monoclinic Sm2O3: theory against experiment

Formation energy
- calculated, HSE06: -3.536 eV/atom
- calculated, PBE: -3.379 eV/atom
- calculated, MACE-MPA-0 (a learned potential that was trained on PBE), at its own relaxed structure and not DFT's: -3.364 eV/atom
- calculated, vdW-DF3-opt2: -3.624 eV/atom
- calculated, optB88-vdW: -3.691 eV/atom
- calculated, rVV10: -3.607 eV/atom
- calculated, LAK: -3.686 eV/atom
- calculated, PBEsol: -3.467 eV/atom
- calculated, BEEF-vdW: -3.438 eV/atom
- calculated, r²SCAN: -3.716 eV/atom
- calculated, optB86b-vdW: -3.601 eV/atom
- calculated, LDA: -3.735 eV/atom
- calculated, RPBE: -3.212 eV/atom
- calculated, RPA, on the r2SCAN structure: -3.7 eV/atom
- lab: -433.9 kcal/mol, or -3.763 eV/atom (formation enthalpy, monoclinic, 298.15 K)

Young's modulus
- calculated, r²SCAN: 158 GPa
- lab: 150 GPa (polycrystal, fit of published measurements to zero porosity and 0 degC)

Volume
- calculated, PBE: 15.26 Å³/atom
- calculated, r²SCAN: 14.95 Å³/atom
- calculated, LDA: 14.26 Å³/atom
- calculated, r2SCAN0: 14.8 Å³/atom
- calculated, BLYP: 15.8 Å³/atom
- calculated, PBEsol: 14.68 Å³/atom
- calculated, PET-OMat (a learned potential that was trained on PBE), at its own relaxed structure and not DFT's: 15.24 Å³/atom
- calculated, HSE06: 14.92 Å³/atom
- calculated, RPBE: 15.68 Å³/atom
- calculated, optB88-vdW: 15.11 Å³/atom
- calculated, r2SCAN+D4: 14.86 Å³/atom
- calculated, vdW-DF2: 16.1 Å³/atom
- calculated, PBE0: 14.93 Å³/atom
- calculated, LAK: 15.45 Å³/atom
- lab: 14.97 Å³/atom (diffraction)